{"formula": "Pnma Cr3C(010) on P42/n Ag4SiO4(110)", "xc": "r²SCAN+rVV10", "shortest distance across [Å]": 1.85, "interface dipole [eV]": 0.375}
{"formula": "face-centered cubic Y", "xc": "r2SCAN", "volume [Å³ per atom]": 33.2, "measured": "Y (P63/mmc): volume = 33.18 Å³/atom (diffraction)"}
{"formula": "HfSn2Se3S3", "sg": "#146", "xc": "r²SCAN+D3(BJ)", "formation energy [eV per atom]": -0.85}
{"formula": "Ba3ScTi2O8", "sg": "#164", "xc": "HSE06", "sizes of the largest moments within atomic spheres (Ti) [μB]": 0.25, "sizes of the largest moments within atomic spheres (Sc) [μB]": 0.11}